Calculated properties

Rb2KAcF8 (I-4m2); r2SCAN; volume: 19.8 Å3/atom
MnAu5 (P-62m), at 6 GPa; TM; volume: 16.1 Å3/atom
clausthalite (lead(II) selenide); r²SCAN+rVV10, at 300 K with vibrations; volume: 29.5 Å3/atom [measured: volume = 28.67 Å³/atom (298 K, diffraction)]
WCr4 (I4/m); r2SCAN; volume: 12.3 Å3/atom
Na2HgO2 (I4/mmm); r2SCAN; volume: 15.3 Å3/atom [measured: volume = 15.58 Å³/atom (diffraction)]
TiCoCu4 (F-43m); r2SCAN (remark: doubtful); volume: 12.5 Å3/atom
CsLi2F3 (I4/mmm); HSE06; volume: 13.7 Å3/atom
MnFe6Ga6 (Immm); r2SCAN; volume: 13.7 Å3/atom